Calculated properties

Task: estimate the DFT (PBEsol) result for tetragonal La2YBi3Te2 (I4/mmm).
Answer: phonon contribution to the resistivity at T = 300 K along the best-conducting axis 14.83 μΩ·cm, maximum-to-minimum directional resistivity ratio 4.72, electron-phonon resistivity at 77 K in the Ziman approximation 4.23 μΩ·cm, temperature coefficient of resistivity (TCR) due to electron-phonon scattering at 300 K 0.34 % per K, Drude relaxation time at 300 K 13.0 fs and ħω_p (PBEsol) 4.33 eV

Q: What does DFT (PBEsol) give for BaYAu2Si2 (P-3m1)?
A: The phonon contribution to the resistivity at T = 300 K along the best-conducting axis is 56.41 μΩ·cm, the maximum-to-minimum directional resistivity ratio is 3.08, the electron-phonon resistivity at 77 K in the Ziman approximation is 14.86 μΩ·cm, the temperature coefficient of resistivity (TCR) due to electron-phonon scattering at 300 K is 0.35 % per K, the Drude relaxation time at 300 K is 5.4 fs and the ħω_p (PBEsol) is 3.54 eV.

Q: What does DFT (PBEsol) give for tetragonal ZrCuSiP (P4/nmm)?
A: The phonon contribution to the resistivity at T = 300 K along the best-conducting axis is 12.70 μΩ·cm, the maximum-to-minimum directional resistivity ratio is 2.54, the electron-phonon resistivity at 77 K in the Ziman approximation is 1.22 μΩ·cm, the temperature coefficient of resistivity (TCR) due to electron-phonon scattering at 300 K is 0.419 % per K, the Drude relaxation time at 300 K is 31.2 fs and the ħω_p (PBEsol) is 3.14 eV.

Q: What does r2SCAN meta-GGA give for AlB2-type BaGa2 (P6/mmm)?
A: The phonon contribution to the resistivity at T = 300 K along the best-conducting axis is 64.76 μΩ·cm.

Q: What does r2SCAN meta-GGA give for cubic InTe (Fm-3m)?
A: The phonon contribution to the resistivity at T = 300 K along the best-conducting axis is 24.70 μΩ·cm, the maximum-to-minimum directional resistivity ratio is 1.00, the Ziman resistivity ρe-ph at T = 77 K (r²SCAN) is 5.49 μΩ·cm, the r2SCAN phonon-limited TCR at 300 K is 0.34 % per K, the r2SCAN Drude scattering time τ at 300 K is 4.5 fs and the plasma energy ħω_p (r2SCAN) is 6.62 eV.

Task: estimate the r2SCAN meta-GGA result for Li3IrPd2 (P-6m2).
Answer: phonon contribution to the resistivity at T = 300 K along the best-conducting axis 3.86 μΩ·cm, maximum-to-minimum directional resistivity ratio 43.91, Ziman resistivity ρe-ph at T = 77 K (r²SCAN) 1.04 μΩ·cm, r2SCAN phonon-limited TCR at 300 K 0.35 % per K, r2SCAN Drude scattering time τ at 300 K 21.0 fs and plasma energy ħω_p (r2SCAN) 6.38 eV

Q: What does DFT (PBEsol) give for Ca2MgCd (P4/mmm)?
A: The phonon contribution to the resistivity at T = 300 K along the best-conducting axis is 12.46 μΩ·cm, the maximum-to-minimum directional resistivity ratio is 1.11, the electron-phonon resistivity at 77 K in the Ziman approximation is 2.49 μΩ·cm, the temperature coefficient of resistivity (TCR) due to electron-phonon scattering at 300 K is 0.35 % per K, the Drude relaxation time at 300 K is 13.8 fs and the ħω_p (PBEsol) is 5.23 eV.

Q: What does DFT (PBEsol) give for rhombohedral V2ZnC (R-3m)?
A: The phonon contribution to the resistivity at T = 300 K along the best-conducting axis is 30.62 μΩ·cm, the maximum-to-minimum directional resistivity ratio is 1.30, the electron-phonon resistivity at 77 K in the Ziman approximation is 3.31 μΩ·cm, the temperature coefficient of resistivity (TCR) due to electron-phonon scattering at 300 K is 0.42 % per K, the Drude relaxation time at 300 K is 14.7 fs and the ħω_p (PBEsol) is 3.04 eV.

Q: What does DFT (PBEsol) give for hexagonal ThTe (P63/mmc)?
A: The phonon contribution to the resistivity at T = 300 K along the best-conducting axis is 17.21 μΩ·cm, the maximum-to-minimum directional resistivity ratio is 2.25, the electron-phonon resistivity at 77 K in the Ziman approximation is 4.46 μΩ·cm, the temperature coefficient of resistivity (TCR) due to electron-phonon scattering at 300 K is 0.34 % per K, the Drude relaxation time at 300 K is 18.8 fs and the ħω_p (PBEsol) is 3.51 eV.

Task: estimate the DFT (PBEsol) result for pyrite-type RhSe2.
Answer: phonon contribution to the resistivity at T = 300 K along the best-conducting axis 58.97 μΩ·cm, maximum-to-minimum directional resistivity ratio 1.00, electron-phonon resistivity at 77 K in the Ziman approximation 10.29 μΩ·cm, temperature coefficient of resistivity (TCR) due to electron-phonon scattering at 300 K 0.36 % per K, Drude relaxation time at 300 K 4.9 fs and ħω_p (PBEsol) 4.10 eV

Task: estimate the DFT (PBEsol) result for rhombohedral Ca2Pd3Cd (R-3m).
Answer: phonon contribution to the resistivity at T = 300 K along the best-conducting axis 7.34 μΩ·cm, maximum-to-minimum directional resistivity ratio 1.72, electron-phonon resistivity at 77 K in the Ziman approximation 1.96 μΩ·cm, temperature coefficient of resistivity (TCR) due to electron-phonon scattering at 300 K 0.349 % per K, Drude relaxation time at 300 K 26.6 fs and ħω_p (PBEsol) 4.26 eV

Task: estimate the r2SCAN meta-GGA result for rhombohedral Li2PtP (R-3m).
Answer: phonon contribution to the resistivity at T = 300 K along the best-conducting axis 13.91 μΩ·cm, maximum-to-minimum directional resistivity ratio 23.45, Ziman resistivity ρe-ph at T = 77 K (r²SCAN) 3.50 μΩ·cm, r2SCAN phonon-limited TCR at 300 K 0.368 % per K, r2SCAN Drude scattering time τ at 300 K 6.9 fs and plasma energy ħω_p (r2SCAN) 5.89 eV

Q: What does DFT (PBEsol) give for cubic NaHgBi (F-43m)?
A: The phonon contribution to the resistivity at T = 300 K along the best-conducting axis is 19.22 μΩ·cm, the maximum-to-minimum directional resistivity ratio is 1.00 and the ρ(300 K) for 8 nm × 8 nm wire is 77.5 μΩ·cm.

Task: estimate the r2SCAN meta-GGA result for orthorhombic ReO3 (Cmcm).
Answer: phonon contribution to the resistivity at T = 300 K along the best-conducting axis 8.48 μΩ·cm, maximum-to-minimum directional resistivity ratio 104.69, Ziman resistivity ρe-ph at T = 77 K (r²SCAN) 2.49 μΩ·cm, r2SCAN phonon-limited TCR at 300 K 0.445 % per K, r2SCAN Drude scattering time τ at 300 K 16.0 fs and plasma energy ħω_p (r2SCAN) 3.60 eV
In the lab, ReO3 (Pm-3m) shows a plasma energy of 5.5 eV.

Task: estimate the r2SCAN meta-GGA result for PbTaS2 (P63/mmc).
Answer: phonon contribution to the resistivity at T = 300 K along the best-conducting axis 16.06 μΩ·cm

Task: estimate the DFT (PBEsol) result for La2CI (P63/mmc).
Answer: phonon contribution to the resistivity at T = 300 K along the best-conducting axis 35.75 μΩ·cm, maximum-to-minimum directional resistivity ratio 24.57, electron-phonon resistivity at 77 K in the Ziman approximation 8.37 μΩ·cm, temperature coefficient of resistivity (TCR) due to electron-phonon scattering at 300 K 0.37 % per K, Drude relaxation time at 300 K 11.0 fs and ħω_p (PBEsol) 2.91 eV

Task: estimate the DFT (PBEsol) result for trigonal Li3IrH2 (P-3m1).
Answer: phonon contribution to the resistivity at T = 300 K along the best-conducting axis 13.02 μΩ·cm, maximum-to-minimum directional resistivity ratio 287.88 and ρ(300 K) for 8 nm × 8 nm wire 20.4 μΩ·cm

Task: estimate the r2SCAN meta-GGA result for rhombohedral Ti2B2C (R-3m).
Answer: phonon contribution to the resistivity at T = 300 K along the best-conducting axis 6.39 μΩ·cm, maximum-to-minimum directional resistivity ratio 1.05, Ziman resistivity ρe-ph at T = 77 K (r²SCAN) 0.17 μΩ·cm, r2SCAN phonon-limited TCR at 300 K 0.564 % per K, r2SCAN Drude scattering time τ at 300 K 51.2 fs and plasma energy ħω_p (r2SCAN) 3.80 eV

Task: estimate the DFT (PBEsol) result for AgAl4 (P-3m1).
Answer: phonon contribution to the resistivity at T = 300 K along the best-conducting axis 5.52 μΩ·cm, maximum-to-minimum directional resistivity ratio 1.32, electron-phonon resistivity at 77 K in the Ziman approximation 0.76 μΩ·cm, temperature coefficient of resistivity (TCR) due to electron-phonon scattering at 300 K 0.38 % per K, Drude relaxation time at 300 K 9.9 fs and ħω_p (PBEsol) 9.05 eV

Q: What does DFT (PBEsol) give for hexagonal Li5BCH2 (P-6m2)?
A: The phonon contribution to the resistivity at T = 300 K along the best-conducting axis is 14.31 μΩ·cm, the maximum-to-minimum directional resistivity ratio is 39.83, the electron-phonon resistivity at 77 K in the Ziman approximation is 1.78 μΩ·cm, the temperature coefficient of resistivity (TCR) due to electron-phonon scattering at 300 K is 0.44 % per K, the Drude relaxation time at 300 K is 15.8 fs and the ħω_p (PBEsol) is 3.83 eV.

Q: What does r2SCAN meta-GGA give for tetragonal Th2Ag (I4/mcm)?
A: The phonon contribution to the resistivity at T = 300 K along the best-conducting axis is 38.98 μΩ·cm, the maximum-to-minimum directional resistivity ratio is 1.89, the Ziman resistivity ρe-ph at T = 77 K (r²SCAN) is 12.95 μΩ·cm, the r2SCAN phonon-limited TCR at 300 K is 0.34 % per K, the r2SCAN Drude scattering time τ at 300 K is 5.1 fs and the plasma energy ħω_p (r2SCAN) is 4.11 eV.

Q: What does r2SCAN meta-GGA give for hexagonal SrNi2Ge (P63/mmc)?
A: The phonon contribution to the resistivity at T = 300 K along the best-conducting axis is 7.85 μΩ·cm, the maximum-to-minimum directional resistivity ratio is 15.83, the Ziman resistivity ρe-ph at T = 77 K (r²SCAN) is 1.96 μΩ·cm, the r2SCAN phonon-limited TCR at 300 K is 0.356 % per K, the r2SCAN Drude scattering time τ at 300 K is 14.8 fs and the plasma energy ħω_p (r2SCAN) is 5.39 eV.

Q: What does r2SCAN meta-GGA give for AlB2 (P6/mmm)?
A: The phonon contribution to the resistivity at T = 300 K along the best-conducting axis is 3.55 μΩ·cm, the maximum-to-minimum directional resistivity ratio is 1.19, the Ziman resistivity ρe-ph at T = 77 K (r²SCAN) is 0.12 μΩ·cm, the r2SCAN phonon-limited TCR at 300 K is 0.55 % per K, the r2SCAN Drude scattering time τ at 300 K is 14.6 fs and the plasma energy ħω_p (r2SCAN) is 9.19 eV.

Q: What does r2SCAN meta-GGA give for ε-Ti2N?
A: The phonon contribution to the resistivity at T = 300 K along the best-conducting axis is 13.02 μΩ·cm, the maximum-to-minimum directional resistivity ratio is 2.91, the Ziman resistivity ρe-ph at T = 77 K (r²SCAN) is 1.48 μΩ·cm, the r2SCAN phonon-limited TCR at 300 K is 0.45 % per K, the r2SCAN Drude scattering time τ at 300 K is 13.6 fs and the plasma energy ħω_p (r2SCAN) is 3.94 eV.